Calculations on ScSe2 (scandium selenide) (C2/m, #12) with DFT (r2SCAN) yield a pressure coefficient of the highest-frequency mode of 2.1 cm-1/GPa, a γ_i of the highest-frequency mode of 0.32, a lowest mode Grüneisen parameter γ_i, excluding modes below 50 cm-1 of -0.3 and a K of 41 GPa. Calculations on MnGa2Se4 (manganese gallium selenide) (I-42m, #121) with DFT (r2SCAN) yield a pressure coefficient of the highest-frequency mode of 3.6 cm-1/GPa, a γ_i of the highest-frequency mode of 0.54, a lowest mode Grüneisen parameter γ_i, excluding modes below 50 cm-1 of -0.5 and a K of 41 GPa. In the lab, MnGa2Se4 (low-pressure tetragonal phase, I-4) shows a bulk modulus of 44 GPa (high-pressure X-ray diffraction). Calculations on orthopyroxene ZnSiO3 with DFT (r2SCAN) yield a pressure coefficient of the highest-frequency mode of 3.5 cm-1/GPa, a γ_i of the highest-frequency mode of 0.20 and a K of 63 GPa. When ZnSiO3 (ilmenite) is measured, the bulk modulus is 216 GPa (K' assumed 4, static compression XRD). Calculations on V2B3 (vanadium boride) (Cmcm, #63) with DFT (r2SCAN) yield a pressure coefficient of the highest-frequency mode of 4.2 cm-1/GPa, a γ_i of the highest-frequency mode of 1.31, a lowest mode Grüneisen parameter γ_i, excluding modes below 50 cm-1 of 1.09 and a K of 291 GPa.